According to DFT-r2SCAN, the (120) facet of Ag2SnGeS4 (Pmn21, #31) (Sn termination above AgS2 and S) has a surface energy per unit area of 0.2 J/m2.
According to DFT-r2SCAN, TaVS (P21/c, #14) has a real part of the dielectric constant at a wavelength of 633 nm of 7.0 and an ε2 at 633 nm of 26.
According to r2SCAN+rVV10, Pb (111) on WSi2 (110) has a work of separation W_sep of 1.62 J/m2, an interfacial work of adhesion (bounded above by 2γ of the metal) of 0.93 J/m2, an equilibrium contact angle of 0 degrees and an equilibrium interfacial distance d0 of 2.60 Å.
According to DFT-HSE06, Nb4Mn4Ni4Al3Ga (P-43m) has a volume per atom of 13 A^3/atom.
At the DFT-r2SCAN level, Fe9Rh7 (Pm-3m, #221) shows a CIE 1976 lightness of 80, a colour parameter a* of -2, a CIELAB yellow-blue coordinate b* of -2 and a CIELAB chroma of 3.
As measured, unstrained AgCl (Fm-3m) has a volume of 21.33 Å³/atom (diffraction). According to DFT-r2SCAN, rock-salt AgCl (Fm-3m) (+1.6% uniaxial strain along [111]) has a volume per atom of 21 A^3/atom.
At the r2SCAN+rVV10 level, YPSe2S2 (P-1, #2) (remark: without LO-TO splitting) shows a highest-frequency Γ mode without LO–TO splitting of 532 cm-1.
According to r2SCAN with spin–orbit coupling, holes in MgZn7O8 (Cm, #8) has a Seebeck coefficient (1e+18 cm⁻³ doping, 300 K) of 642 uV/K, a Seebeck coefficient (1e+19 cm⁻³ doping, 300 K) of 445 uV/K, a Seebeck coefficient (1e+20 cm⁻³ doping, 300 K) of 257 uV/K and a Seebeck coefficient (1e+21 cm⁻³ doping, 300 K) of 108 uV/K.